We ran r²SCAN+rVV10 on K2Cd2OSe2 (space group C2/m) (at 300 K) and found that its phonon frequency below which 50% of the heat is carried is 31 cm⁻¹ and its phonon frequency below which 90% of the heat is carried is 106 cm⁻¹.

We ran r2SCAN on URh3B (space group Pm-3m) and found that its calculated electronic band gap Eg with SOC included is 0.00 eV.

We ran a learned potential, harmonic, on a structure that the potential relaxed and DFT didn't on V4W5O25 (space group I-4) and found that its lowest Γ-point optical phonon frequency from a machine-learned potential (negative if imaginary) is -156 cm⁻¹, its highest zone-centre mode wavenumber from an ML force field neglecting LO/TO splitting is 1065 cm⁻¹, its lowest phonon frequency at cell-doubling wavevectors from a machine-learning potential (negative if imaginary) is -157 cm⁻¹, its MLIP minimum phonon frequency ω_min (negative if imaginary, otherwise 0) is -157 cm⁻¹ and its highest phonon wavenumber calculated with a machine-learning force field is 1109 cm⁻¹.

Experiment gives CuRh2O4 (I41/amd) an ordered moment of 0.56 μB (tetragonally distorted spinel, powder, for Cu, 4 K, neutron scattering). When tetragonal spinel CuRh2O4 is calculated with r2SCAN, the largest atomic magnetic moment is 0.43 μB, the spontaneous magnetization is 0.15 T, the magnitude of the spin polarization at the Fermi level is 94 % and the energy advantage of parallel spin alignment over the best alternative arrangement is 11 meV per magnetic atom.

We ran the study of a defect (r²SCAN+rVV10, against HSE06's band edges) on interstitial bromine (Br_{i}) in Ag3InGa2Se6 (space group I-4) and found that its defect formation energy at mid-gap under the most favorable growth conditions is 2.26 eV and its midgap interstitial formation energy E_form relative to the elemental phase is 1.18 eV.

When NaLaMgPoO6 (space group P2_1/m) is calculated with r2SCAN, the magnitude of e²qQ/h at the La site is 64.0 MHz, the highest NQR transition frequency for La is 13.6 MHz, the magnesium electric field gradient (Vzz) is -0.198 ×10²¹ V/m², the ηQ(Mg) is 0.44, the magnitude of e²qQ/h at the Mg site is 0.952 MHz and the highest NQR transition frequency for Mg is 0.276 MHz.

We ran r²SCAN + SOC on holes in Cd2Si2AsP3 (space group C2) and found that its Seebeck coefficient at 300 K and a carrier concentration of 1e+18 cm⁻³ is 398 uV/K, its Seebeck coefficient at 300 K and a carrier concentration of 1e+19 cm⁻³ is 222 uV/K, its Seebeck coefficient at 300 K and a carrier concentration of 1e+20 cm⁻³ is 129 uV/K and its Seebeck coefficient at 300 K and a carrier concentration of 1e+21 cm⁻³ is 81 uV/K.

We ran r²SCAN+U on Sr2YUO6 (space group P2_1/c) and found that its spontaneous magnetization is 0.076 T.

We ran optB88-vdW on Na2La4Ta2S11O (space group P1) (pressurized to 1.5 GPa) and found that its calculated minimum direct energy gap is 1.467 eV.

When IrGa3 (space group P42/mnm) is calculated with r²SCAN + SOC (remark: The undoped crystal's own electrons and holes change the coefficient by 10 μV/K or more up to 10²⁰ per cm³ at 300 K, up to 10²⁰ at 600 K and up to 10²¹ at 900 K, and the second set's often at heavier doping and lower temperature too. Those values, of which some even have their sign reversed, hang on the gap, and on giving electrons and holes the same relaxation time. HSE06 gives these bands no gap), the σ/τ (undoped, 300 K) is 1.3 ×10¹⁸ per Ω m s, the σ/τ (undoped, 600 K) is 4.0 ×10¹⁸ per Ω m s and the σ/τ (undoped, 900 K) is 8.2 ×10¹⁸ per Ω m s.

We ran r2SCAN on Ti4WCo5 (space group P4/mmm) and found that its volume-normalised absorption cross-section of a small spherical particle in water over 400–700 nm is 7.8 μm²/μm³ and its volume-normalised absorption cross-section of a small spherical particle in water over 700–1350 nm is 5.3 μm²/μm³.

When a sheet of InGa2TeSe2 (space group Cm) (thickness 1 layer) is calculated with MACE-MPA-0+D3(BJ) (machine-learned potential), the energy of cleavage is 0.3 J/m².

We ran r²SCAN+U on Zn2Mn(AsO4)2 (space group P-1) and found that its convex hull distance ΔE_hull is 9 meV/atom and its crystal density is 4.77 g/cm³.

When a pyrite-type PtP2(111) slab (space group Pa-3) (3 P termination above P, from the bulk band edges) is calculated with HSE06, the surface EA is 4.2 eV.

We ran HSE06 on the (100) surface of Sr2Ti6O13 (space group C2/m) (ending in half a plane of O over Sr, from the bulk band edges) and found that its surface ionisation energy is 3.6 eV.

We ran HSE06 on BiRuO4 (space group P1) and found that its largest atomic magnetic moment is 1.40 μB, its spontaneous magnetization is 0.00 T and its energy advantage of parallel spin alignment over the best alternative arrangement is -242 meV per magnetic atom.

We ran PBEsol + SOC on SrPtIn2 (space group Cmcm) and found that its electrical resistivity along the a axis at 300 K is 21 μΩ cm, its electrical resistivity along the b axis at 300 K is 30 μΩ cm and its c-axis resistivity at 300 K is 19 μΩ cm.

When Nb3N2 (space group R-3c) is calculated with LDA (VWN), the calculated Eg is 0.0 eV.

We ran HSE06 on BaCu4Se3 (space group Cmcm) and found that its calculated Eg is 0.7 eV.

We ran r2SCAN on an orthorhombic KNbO3(100) slab (a half-occupied layer of KO termination above NbO2, from the bulk band edges) and found that its surface ionisation energy is 4.9 eV.

When Sr2MgPt4Sn3 (space group P-4m2) is calculated with r2SCAN, the N(EF) with SOC is 0.50 per eV per atom.

When CoRhS4 (space group P2_1/c) is calculated with r2SCAN, the elastic constant C44 is 70.1 GPa, the elastic constant C55 is 71.7 GPa, the elastic constant C66 is 72.2 GPa, the elastic constant C15 is -8.7 GPa, the elastic constant C25 is -1.5 GPa and the elastic constant C35 is 4.2 GPa.

When Mn5O8 (space group C2/m) (at 600 K) is calculated with r²SCAN+U, the 50% thermal conductivity accumulation frequency at 100 nm grain size is 101 cm⁻¹ and the 90% thermal conductivity accumulation frequency at 100 nm grain size is 344 cm⁻¹.

We ran r2SCAN on YAuZn (space group Pnma) and found that its yttrium electric field gradient (Vzz) is 1.35 ×10²¹ V/m², its ηQ(Y) is 0.29, its zinc electric field gradient (Vzz) is 7.08 ×10²¹ V/m², its ηQ(Zn) is 0.02, its magnitude of e²qQ/h at the Zn site is 20.9 MHz and its highest NQR transition frequency for Zn is 6.27 MHz.

When Ca2Au4In3 (space group Cmce) is calculated with r2SCAN, the mean atoms-in-molecules (AIM) charge on Ca is 1.44 e, the mean atoms-in-molecules (AIM) charge on Au is -1.04 e and the mean atoms-in-molecules (AIM) charge on In is 0.42 e.

We ran r²SCAN+rVV10 on C14H10Li2O6 (space group P2_1/c) and found that its convex hull distance ΔE_hull is 166 meV/atom, its cohesive energy of the solid is 5.30 eV atom⁻¹ and its crystal density is 1.61 g/cm³.

We ran LAK on TaRu (space group P4/mmm) and found that its N(E) within ~0.2 eV of EF is 0.860 states/eV per atom and its mean Fermi speed is 5.236 10⁵ m/s.

We ran r2SCAN on Li2BeGeS4 (space group I-4) and found that its n-type DOS effective mass is 0.96 mₑ, its NC (300 K) is 2.4e+19 cm⁻³, its energy difference between the first and second conduction bands is 0.96 eV, its effective mass of holes is 0.87 mₑ, its m*_DOS,h is 0.82 mₑ and its effective valence band density of states (300 K) is 1.9e+19 cm⁻³.

We ran r2SCAN on KAgRe2O8 (space group C2/m) and found that its O 2p orbital occupancy per atom is 4.7 and its barycentre of the filled part of the O 2p band referenced to the valence band edge Ev is -3.26 eV.

When NaAu3HfTe4 (space group P-43m) is calculated with r²SCAN+rVV10 shifted to the HSE06 gap, the static index of refraction (electronic only) is 2.92, the high-frequency dielectric constant ε∞ is 8.52, the real part of the complex refractive index at 589 nm is 3.45, the direct absorption edge (α = 1 μm⁻¹) is 1.68 eV, the calculated excess of the optical onset over the energy gap is 0.26 eV and the direct absorption edge (α = 10 μm⁻¹) is 2.32 eV.

We ran r2SCAN on CsLiSi2O5 (space group P2_1) and found that its splitting of the top two valence bands is 0.03 eV.

When LaCoGe3 (space group I4mm) is calculated with rev-vdW-DF2, the N(E) within ~0.2 eV of EF is 0.377 states/eV per atom.